DFT results

platinum mercury phosphide (Pt₅HgP) (space group P4/mmm)
functional: r2SCAN
D_calc: 17.99 g cm⁻³
signed distance to the hull of all other phases (positive above): -4 meV per atom
E_coh: 4.84 eV/atom
density of states at the Fermi level: 0.39 per eV per atom

As1 Ce1 N1 Sn1 (space group R3̄m)
functional: r2SCAN+rVV10
formation energy from the elements: -1.06 eV/atom

BiO2 (space group C2/c), -1.6% uniaxial strain along [100]
functional: LDA
computed lowest direct bandgap: 1.444 eV
measured: unstrained BiO2 (C2/c): optical gap = 2.0 eV (at an unstated temperature)

La₃Au₄Zn₂ intermetallic (space group Amm2)
functional: r2SCAN
interband ε2 at 3 eV: 9.6
interband ε2 at 5 eV: 6.8

SrRh₃Al₂ intermetallic (space group P6/mmm)
functional: r2SCAN
NN Rh–Al separation: 2.49 Å
NN Sr–Al separation: 3.31 Å

Au₂NiSn intermetallic (space group P4/mmm)
functional: r2SCAN
density of electronic states g(E) within roughly 0.2 eV on either side of the Fermi level: 0.563 states/eV per atom

K4 O4 Si1 (space group P2₁/c), mobile holes (h⁺)
functional: r2SCAN+SOC
remark: The holes are so heavy that they may hop rather than move in bands, which the calculation assumes
thermoelectric power at 300 K and a carrier density of 1e+18 cm⁻³: 775 μV K⁻¹
thermoelectric power at 300 K and a carrier density of 1e+19 cm⁻³: 576 μV K⁻¹
thermoelectric power at 300 K and a carrier density of 1e+20 cm⁻³: 377 μV K⁻¹
thermoelectric power at 300 K and a carrier density of 1e+21 cm⁻³: 176 μV K⁻¹

Ca2CdPBi (space group Cmc21), -1.5% uniaxial strain along [100]
functional: HSE06
computed electronic band gap: 0.72 eV

a-O₆₆.₆₇Zr₃₃.₃₃, O-site P (P(O)), site average
functional: HSE06
remark: this method missed its lab check; a learned potential made the glass; only 2 of 6 sites gave a value
vertical defect level above Ev, charge state +1 to 0: 5.13 eV
vertical transition level (+1 → 0), depth below the conduction band minimum: 0.17 eV

neodymium tin oxide (Nd₂Sn₂O₇) (space group Fd3̄m)
functional: r2SCAN
formation energy from the elements: -2.79 eV/atom
measured: formation enthalpy = -3061 kJ/mol (drop solution calorimetry with the oxides' enthalpies)

Ca2ZrSnO6 (space group R3), at 300 K
functional: r2SCAN
lattice contribution to the thermal conductivity parallel to a: 7.9 W/m-K
phonon thermal conductivity along b: 7.9 W/m-K
lattice part of the thermal conductivity along c: 7.2 W/m-K

Ca5 F2 N4 Ti1 (space group Amm2)
functional: r2SCAN
remark: signs depend on the cell's orientation
linear electro-optic coefficient r23: 4.70 pm/V
linear electro-optic coefficient r42: 4.26 pm/V
linear electro-optic coefficient r33: -2.71 pm/V
linear electro-optic coefficient r51: -2.53 pm/V
linear electro-optic coefficient r13: -1.67 pm/V